Calculations on the (1 0 0) facet of LaPt2ZnSi (P4/nmm, no. 129) (outermost layer LaPt2ZnSi, subsurface LaPt2ZnSi) with DFT-r2SCAN yield an E_vac − E_F of 3.59 eV. With DFT-r2SCAN, we obtain for BaCa2Ti2H14 (I4/mmm, no. 139) a F_vib(50 K) of 151 meV/atom, a F_vib(100 K) of 150 meV/atom, a F_vib(200 K) of 146 meV/atom, a F_vib(298 K) of 137 meV/atom, a F_vib(600 K) of 92 meV/atom and a F_vib(1000 K) of -10 meV/atom. With DFT-r2SCAN, we obtain for Pu3PbH (Pm-3m) an absorptive part of the interband relative permittivity at 3 eV of 13 and an absorptive part of the interband relative permittivity at 5 eV of 7.5. Calculations on Sc4AsSe3 (R-3m, no. 166) (spin-orbit: if heavy) with DFT-r2SCAN yield a phonon-limited electrical resistivity at 300 K in the lowest-resistivity direction of 35.90 μΩ-cm, an electrical resistivity anisotropy ratio (max/min) of 1.76, a ρ_ph(77 K) from Ziman's formula (r2SCAN, with any SOC correction) of 5.70 μΩ-cm, a d ln ρ_e-ph/dT at T = 300 K (r2SCAN, SOC-corrected where applicable) of 0.370 % per K, an electron transport relaxation time τ_tr at 300 K (Drude model, r2SCAN, incl. any SOC correction) of 13.8 fs and a plasma frequency (r2SCAN, with any SOC correction) of 2.91 eV. With r2SCAN+rVV10, we obtain for CsLiCoSe2 (I-4m2) a mean atoms-in-molecules (AIM) basin volume for Cs of 35.3 Å³, a mean atoms-in-molecules (AIM) basin volume for Li of 3.3 Å³, a mean atoms-in-molecules (AIM) basin volume for Co of 14.9 Å³ and a mean atoms-in-molecules (AIM) basin volume for Se of 35.1 Å³. With r2SCAN+U, we obtain for Ca3NiMnO6 (R-3c, no. 167) a rigidity modulus of 79.7 GPa, an E-modulus of 199 GPa, a Poisson's ratio (μ) of 0.25, a crystallographic density D_x of 4.34 g/cc, an incompressibility K of 133 GPa and a universal anisotropy factor A_U of 0.26. Calculations on CB electrons in Sr2SnTe2S2 (P21/m, no. 11) with HSE06 with spin–orbit coupling yield a peak thermoelectric power factor per relaxation time at 900 K for a thermopower magnitude of 100 μV/K or more of 34 ×10¹⁰ W/(m K² s). With DFT-r2SCAN, we obtain for Rb3MoN3 (Cmcm, no. 63) an atomic volume of 21.8 Å3/atom. With r2SCAN+rVV10, we obtain for Y6AlTe5 (C2/m, no. 12) an yttrium 4d density of states at the Fermi energy per eV per yttrium atom of 0.73, an aluminum 3p density of states at the Fermi energy per eV per aluminum atom of 0.15, a tellurium 5s density of states at the Fermi energy per eV per tellurium atom of 0.004 and a tellurium 5p density of states at the Fermi energy per eV per tellurium atom of 0.073. Calculations on BaPd4In4 (I4/m, no. 87) with DFT-r2SCAN yield a λ_dip (reflectance) of 510 nm and a reflectance at the dip of 40 %. With DFT-HSE06, we obtain for V25O32 (P1, no. 1) a size of the largest magnetic moment inside any vanadium atomic sphere of 2.14 Bohr magnetons. With DFT-PBEsol, we obtain for ordered ZnS0.25Se0.75 (Cm, no. 8) a lowest optical phonon frequency at Γ (imaginary shown as negative) of 53.59 cm⁻¹. Calculations on HfV2TaC4 (Pmm2, no. 25) with DFT-PBEsol (remark: without LO-TO splitting) yield a highest-frequency Γ mode without LO–TO splitting of 717 cm⁻¹. With r2SCAN+rVV10 with HSE06 band edges, we obtain for the v(Cd) defect in chalcopyrite cadmium tin diphosphide (I-42d, no. 122) (remark: further charges may be stable) an ε(2+/1+) − E_v of 0.29 eV, an E_c − ε(2+/1+) of 0.91 eV, an ε(1+/2−) − E_v of 0.48 eV and an E_c − ε(1+/2−) of 0.72 eV. Calculations on Ag2Au3Zn3 (Immm, no. 71) with DFT-r2SCAN yield a stiffness coefficient c11 of 132 GPa, a stiffness coefficient c12 of 127 GPa, a stiffness coefficient c13 of 119 GPa, a stiffness coefficient c22 of 163 GPa, a stiffness coefficient c23 of 95.9 GPa and a stiffness coefficient c33 of 159 GPa. With r2SCAN+rVV10, we obtain for Tl2LaCeS4 (P2/m, no. 10) a net magnetic moment μ of 0.12 Bohr magnetons per atom. Calculations on MgInTiS4 (Imma, no. 74) with DFT-HSE06 yield a size of the largest magnetic moment inside any titanium atomic sphere of 0.81 Bohr magnetons. With DFT-r2SCAN, we obtain for La2IrAl8 (P4/mmm, no. 123) a 450 nm reflectance of 59 %, a 550 nm reflectance of 61 %, a 633 nm reflectance of 57 % and a 650 nm reflectance of 57 %. With AM05, we obtain for Co3Al (Fm-3m, no. 225) a net magnetic moment μ of 0.97 Bohr magnetons per atom. Calculations on YTaAl (P4/nmm, no. 129) with DFT-HSE06 (remark: without LO-TO splitting) yield a highest-frequency Γ mode without LO–TO splitting of 300 cm⁻¹. Calculations on TaMo8 (I4/mmm) with DFT-r2SCAN yield a compression modulus of 266 GPa. With DFT-r2SCAN, we obtain for Ca2Pt4GeAs3 (P-4m2, no. 115) a D(E_F) with spin-orbit interaction of 0.56 per eV per atom. With DFT-HSE06, we obtain for AgHgF2 (I4/mmm, no. 139) a calculated E_g (direct) of 2.35 eV. Calculations on cadmium selenide (110) (F-43m) covered by indium phosphide (110) (F-43m) with r2SCAN+rVV10 with dielectric-dependent hybrid r2SCAN band edges (remark: this method missed its lab check) yield a CBM of the film relative to the substrate of 0.32 eV. Calculations on TeSe3O (P1) (at 1 GPa) with DFT-PBEsol yield a longest O bond length in the first coordination shell of 2.115 Å and a relative change in volume ΔV/V_0 of -4.602 %. Calculations on HfNTe (Pmmn, no. 59) with r2SCAN+rVV10 yield an unscreened intraband plasma energy of 4.79 eV, a minimum Drude plasma frequency over polarization directions of 0.30 eV, a position of the lowest plasmon resonance of 2.68 eV, a transparency bandwidth above the plasmon resonance of 0.28 eV and a solar absorptance of an opaque sample of 54 %. With DFT-r2SCAN, we obtain for LiTaO3 (C2/m) a formation energy per atom of -2.88 eV atom⁻¹. As measured, LiTaO3 (rhombohedral, R3c) has a formation enthalpy of -1416 kJ/mol (powder, 298 K, oxide melt solution calorimetry with thermochemical cycle). With DFT-PBEsol, we obtain for Pb2NiF6 (P-3m1) (remark: without LO-TO splitting) a highest-frequency Γ mode without LO–TO splitting of 453 cm⁻¹. Calculations on the (110) surface of Co4AgAl5 (P4/mmm) (4.0 Å film) with DFT-r2SCAN yield a DOS near E_F (about ±0.2 eV) of 0.968 states/eV per atom. Calculations on the C(i) defect in amorphous O-Al-Hf (25 at.% Al and 12.5 at.% Hf, balance O) (averaged over sites) with DFT-HSE06 (remark: this method failed its lab check; a learned potential made the glass) yield an ε(0/1−) − E_v of 3.68 eV, an E_c − ε(0/1−) of 2.05 eV, an ε(1−/2−) − E_v of 3.72 eV, an E_c − ε(1−/2−) of 2.02 eV, an ε(2−/3−) − E_v of 4.66 eV and an E_c − ε(2−/3−) of 1.07 eV. With MVS, we obtain for ScRhPtSn (I-4m2, no. 119) a DOS near E_F (about ±0.2 eV) of 0.360 states/eV per atom and a Fermi-surface average of v_F of 3.249 10⁵ m/s. Calculations on platinum(V) fluoride (C2/c, no. 15) with r2SCAN+rVV10 shifted to the HSE06 gap yield a calculated absorption onset energy minus bandgap of 0.11 eV, a direct absorption edge (α = 10 μm⁻¹) of 2.28 eV, an optical absorption coefficient for vertical transitions at a wavelength of 589 nm of 0.94 per μm and an ideal solar conversion efficiency of a 0.5 micron thick PV cell without phonon-assisted absorption of 19.6 %.